Computed values

* plutonium monosulphide (PuS) (P63/mmc, no. 194), initial structure: NiAs type: SevenNet-0 (machine-learned potential) (remark: doubtful: it relaxed to a cell whose proportions differ from the given one's by over 8%) compression modulus 62 GPa; vs experiment: PuS (Fm-3m): bulk modulus = 119 GPa
* Sr3LaMn2Ti2O12 (P1, no. 1): r2SCAN+U compression modulus 176 GPa
* Tl2Ti(IO3)6 (R-3): r2SCAN compression modulus 30 GPa
* Li2Si2O5 (Ccc2): r2SCAN compression modulus 82 GPa
* 1:2 ordered perovskite barium zinc tantalum oxide: r2SCAN compression modulus 152 GPa
* B20 CoSi (P213): optB88-vdW compression modulus 209 GPa; vs experiment: bulk modulus = 207 GPa
* NiSnSb (Pmn21): r2SCAN compression modulus 88 GPa
* CsMo2O2(PO4)(P2O7) (P2/c, no. 13): r2SCAN+U compression modulus 26 GPa
* chromium antimony triselenide (CrSbSe3) (Pnma, no. 62): r2SCAN+rVV10 compression modulus 41 GPa
* Li3Sc4Cu4BeGa3 (R3m, no. 160): r2SCAN compression modulus 86 GPa
* ordered Sn0.2Ge0.4Si0.4 (Imm2, no. 44): PET-MAD-S 1.6 (machine-learned potential) compression modulus 66 GPa
* Hf6Sn2As (P-62m, no. 189): PET-OMat-S (machine-learned potential) compression modulus 116 GPa
* ErAu3 (Pmmn, no. 59): r2SCAN compression modulus 120 GPa
* ScHf2Sb (Cmcm, no. 63): r2SCAN compression modulus 94 GPa
* HfNiPt (P4/nmm, no. 129): r2SCAN compression modulus 198 GPa
* Ba5Ti2Tc2O13 (Cmcm, no. 63): r2SCAN compression modulus 150 GPa
* Ba2InOsO6 (Fm-3m, no. 225): r2SCAN compression modulus 161 GPa
* BaLa3Zn2 (P4mm, no. 99): PET-OMat-S (machine-learned potential) compression modulus 25 GPa
* AlBO3 (Pbcn): r2SCAN compression modulus 229 GPa; vs experiment: AlBO3 (R-3c): bulk modulus = 207.2 GPa (synchrotron powder XRD in a diamond anvil cell at room temperature)
* BiCuW2O8 (P-1, no. 2): r2SCAN compression modulus 91 GPa
* NbCrP (Pnma, no. 62): r2SCAN compression modulus 213 GPa
* AgGa2Si2As5 (C2, no. 5): r2SCAN compression modulus 73 GPa
* Mg2FeRuAs2 (C2/m): r2SCAN compression modulus 100 GPa
* CuAl2O4 (I41/amd): r2SCAN+U+rVV10 compression modulus 209 GPa